Simulation summary

VPd2Pt [I4/mmm] | r2SCAN | net magnetic moment 0.00 μB per atom
GdNi2O4 [Fd-3m] | r2SCAN+U | net magnetic moment 1.43 μB per atom
Mg5TiAl2 [C222] | PBEsol | net magnetic moment 0.12 μB per atom
ScTe [P63/mmc] | r2SCAN+rVV10 | net magnetic moment 0.00 μB per atom
MnRu [Pm-3m] | r2SCAN | net magnetic moment 1.57 μB per atom
Y6CuTe2 [P-62m] | r2SCAN+rVV10 | net magnetic moment 0.10 μB per atom
Sr8Bi2Sb3 [Cmmm] | r2SCAN+rVV10 | net magnetic moment 0.04 μB per atom
Ti3AlB4 [P-6m2] | PBEsol | net magnetic moment 0.00 μB per atom
Li2PbPaBr8 [P-1] | r2SCAN+rVV10 | net magnetic moment 0.08 μB per atom
V3NiAu [I4mm] | r2SCAN | net magnetic moment 0.00 μB per atom
MgAl2GeO6 [R3] | r2SCAN+U | net magnetic moment 0.00 μB per atom
Ti11Ge4N18 [C2/m] | r2SCAN | net magnetic moment 0.00 μB per atom
B2 MnPd [Pm-3m], +2.4% biaxial strain in the (001) plane | HSE06 (remark: not the ground state) | net magnetic moment 2.37 μB per atom
Mg5Ru [C2/m] | r2SCAN | net magnetic moment 0.00 μB per atom
Mo3SCl7 [Cm] | r2SCAN+U+rVV10 | net magnetic moment 0.00 μB per atom
K2Cd(CO3)2 [R-3m] | optB86b-vdW | net magnetic moment 0.00 μB per atom
inverse Heusler Fe2CoSi [F-43m] | B3LYP (remark: in its own antiferromagnetic order) | net magnetic moment 0.00 μB per atom [experiment: saturation moment per atom = 1.248 μB (inverse Heusler Xa (Hg2CuTi type))]
Mn3FeS6 [R-3] | r2SCAN | net magnetic moment 0.70 μB per atom
Sc5TiB8O2 [P2/m] | r2SCAN | net magnetic moment 0.00 μB per atom
α-quartz GeO2 [P3121] | r2SCAN+rVV10 | net magnetic moment 0.00 μB per atom
PaS2Br [Cmcm] | r2SCAN+rVV10 | net magnetic moment 0.00 μB per atom
Y4MgNi [C2/c] | r2SCAN | net magnetic moment 0.00 μB per atom
TiVInC [P-3m1] | r2SCAN (remark: the magnetic order is undecided) | net magnetic moment 0.07 μB per atom
La6Ga2Sn [Immm] | r2SCAN | net magnetic moment 0.07 μB per atom
YCrO4 [I41/amd] | PBEsol | net magnetic moment 0.17 μB per atom
Sr2MnTaO6 [I4/mmm] | r2SCAN+U | net magnetic moment 0.00 μB per atom
Ca2MnWO6 [R3] | r2SCAN+U | net magnetic moment 0.00 μB per atom
GdAt2Br [C2/m] | r2SCAN+rVV10 | net magnetic moment 0.00 μB per atom
CuMg(SeO4)2 [P21/c] | r2SCAN+U | net magnetic moment 0.00 μB per atom
AgTiS2 [R-3m] | r2SCAN+rVV10 | net magnetic moment 0.00 μB per atom
Zn2Ti3O8 [Pmn21] | r2SCAN | net magnetic moment 0.00 μB per atom
Rh6CuNiAl4 [I4/mmm] | r2SCAN | net magnetic moment 0.16 μB per atom